Laboratory data

[lab-measured] Mg3Cr2Si3O12 (knorringite (garnet), Ia-3d, 160 atoms per cell, 298 K): unit-cell volume = 1561 Å³, or 9.76 Å³ per atom
[lab-measured] LiNbO3 (R3c, hexagonal axes, 30 atoms per cell, powder XRD): unit-cell volume = 318 Å³, or 10.60 Å³ per atom